r²SCAN gives monoclinic V2Mn4Al3C3 (space group C2/c) a NN V–C separation of 1.96 Å, a NN Mn–C separation of 2.01 Å and a NN Mn–Al separation of 2.65 Å. As measured, SrSiN2 (P21/c) has a band gap of 4.2 eV (powder, diffuse reflectance). HSE predicts that orthorhombic SrSiN2 (space group Cmce) has a calculated min. direct gap of 3.94 eV and a bandgap calculated with spin–orbit coupling (SOC) of 3.81 eV. r2SCAN+rVV10 predicts that monoclinic Ba6As2O (space group P21/c) has a V_zz(As) of 4.56 ×10²¹ V/m², a quadrupole asymmetry parameter for arsenic of 0.99, an As NQCC (absolute value) of 34.3 MHz, a highest nuclear quadrupole resonance frequency of arsenic of 19.8 MHz, a V_zz(O) of 1.18 ×10²¹ V/m² and a quadrupole asymmetry parameter for oxygen of 0.61. PET-MAD-S 1.6 (machine-learned potential) predicts that rhombohedral Rh2Cu3 (space group R-3m) has a formation energy per atom of 0.05 eV per atom. r²SCAN predicts that monoclinic Ga2Si2O7 (space group C2/m) (remark: elastically unstable) has an elastic constant C11 of 239 GPa, an elastic constant C12 of 144 GPa, an elastic constant C13 of 142 GPa, an elastic constant C22 of 311 GPa, an elastic constant C23 of 160 GPa and an elastic constant C33 of 352 GPa. r²SCAN gives the (110) orthorhombic Bi2TiO5 surface (space group Cmc21) (terminated by Bi over O, from the bulk band edges) a valence band maximum below the vacuum level of 5.45 eV. r2SCAN+U gives a random alloy of Ta2V0.75Cr0.25O6 (space group P42/mnm) a mean nearest-neighbor V–O bond distance of 2.12 Å and a mean nearest-neighbor Cr–O bond distance of 2.13 Å. r2SCAN+rVV10 predicts that AuTe2Br (space group Cm) has a reflectivity (450 nm) of 46 %, a reflectivity (550 nm) of 46 %, a reflectivity (633 nm) of 51 % and a reflectivity (650 nm) of 51 %.